formula, symmetry, system, observed, method, theoretical band gap [eV]
3R-WS₂, "R3m, no. 160", "isolated sheet, 4 layers", "WS2 (R3m): optical gap = 2.0 eV (nanostructure, 1 layer, 295 K, photoluminescence)", LDA, 1.11